BiMn₃O₈ (#212) by r²SCAN+U => compression modulus 97 GPa
Sb₂Te₃ (#12) by TPSSh => calculated band gap Eg 0.48 eV; vs experimental value: Sb2Te3 (layered quintuple-layer structure, R-3m): band gap = 0.2 eV (scanning tunneling spectroscopy)
Cu₂HgSnTe₃S (#8) by HSEsol => cell volume per atom 27.0 Å^3/atom
CuAlS₂ (#115), Cu_Al defect, at the defect's most favorable μ limit by r²SCAN with HSE06 band edges => formation energy ΔEf with the Fermi level at the center of the bandgap -0.17 eV
In₂AlGaO₆ (#8) by SevenNet-0+D3(BJ) (machine-learned potential) => Voigt–Reuss–Hill shear modulus 40.28 GPa, Hill Young's modulus EH 101.6 GPa, maximum zone-centre phonon frequency ω_max of the modelled cell 754.8 cm^-1, mixing enthalpy with respect to Cmc21 InAlO₃ and Cmc21 InGaO₃ 1.501 meV per atom, Hill-averaged Poisson ratio 0.262
SrTiNb₂N₅ (#63) by r²SCAN+rVV10 => cell volume per atom 11.8 Å^3/atom
Ti₂Ni₂GaSb (#122), Se_Sb defect, at the defect's most favorable μ limit by r²SCAN with HSE06 band edges (remark: further charges may be stable) => formation energy ΔEf with the Fermi level at the center of the bandgap 0.70 eV
V₄MoIr₅ (#123) by r2SCAN => CIELAB lightness L* 83, a* 0.00, CIE b* -2, CIELAB chroma C* 2